Calculated properties

Y2AgAu [Fm-3m] by PET-OMAD-S (machine-learned potential) => mean atomic volume 22.5 Å^3/atom
CrB-type YSi by PET-OMATPES (a learned potential that was trained on r2SCAN), at its own relaxed structure and not DFT's => mean atomic volume 21.7 Å^3/atom
rhombohedral CaBi2InO6 [R3] by r2SCAN meta-GGA => mean atomic volume 14.8 Å^3/atom
tetragonal BeP2 [I41/amd] by r2SCAN+rVV10 => mean atomic volume 15.6 Å^3/atom
YCu8Zn4 [I4/mmm] by r2SCAN meta-GGA => mean atomic volume 13.5 Å^3/atom
Mo0.85Hf0.15Se2 [R3m], random alloy by r2SCAN+rVV10 => mean atomic volume 21.1 Å^3/atom
trigonal CaBSbO5 [P3121] by r2SCAN meta-GGA => mean atomic volume 12.6 Å^3/atom
hexagonal LaNiSb [P-6m2] by r2SCAN meta-GGA => mean atomic volume 23.9 Å^3/atom
tetragonal RbP3 [I4/mcm] by DFT (PBEsol) => mean atomic volume 32.0 Å^3/atom
tetragonal BaTeF [P4/nmm] by r2SCAN meta-GGA => mean atomic volume 29.9 Å^3/atom
YCu2Zn10 [Fmmm] by r2SCAN meta-GGA => mean atomic volume 14.7 Å^3/atom
orthorhombic YZn2 [Imma] by r2SCAN meta-GGA => mean atomic volume 19.7 Å^3/atom
Sn4SbAs2 [Fmm2] by DFT (PBEsol) => mean atomic volume 29.5 Å^3/atom
YTi0.75V0.25O3 [Pnma], random alloy by r2SCAN+U => mean atomic volume 11.6 Å^3/atom
hexagonal CsAlF4 [P-62m] by r2SCAN meta-GGA => mean atomic volume 16.0 Å^3/atom; vs lab value: volume = 16.12 Å³/atom (diffraction)
Ga7As4Sb3 [R3m] by PET-OMat-S+D3(BJ) (machine-learned potential) => mean atomic volume 25.4 Å^3/atom